{"formula": "SrO (Fm-3m, Z = 4, diffraction)", "source": "experimental", "cell volume [Å³]": 136}
{"formula": "CuFe2O4 (alloy, Fd-3m, 56 atoms per cell, room-temperature powder XRD)", "source": "experimental", "cell volume [Å³]": 586}
{"formula": "AlSb (F-43m, 8 atoms per cell)", "source": "experimental", "cell volume [Å³]": 233}
{"formula": "N (hexagonal, P63/mmc, 4 atoms per cell)", "source": "experimental", "cell volume [Å³]": 93}
{"formula": "DyMnGe (Pnma, 12 atoms per cell, diffraction)", "source": "experimental", "cell volume [Å³]": 233}
{"formula": "K3As (hexagonal, P63/mmc, Z = 2)", "source": "experimental", "cell volume [Å³]": 298}
{"formula": "PuOs2 (MgZn2 type, P63/mmc, 12 atoms per cell)", "source": "experimental", "cell volume [Å³]": 214}
{"formula": "KAlSiO4 (kalsilite, hexagonal, P63, 14 atoms per cell)", "source": "experimental", "cell volume [Å³]": 201}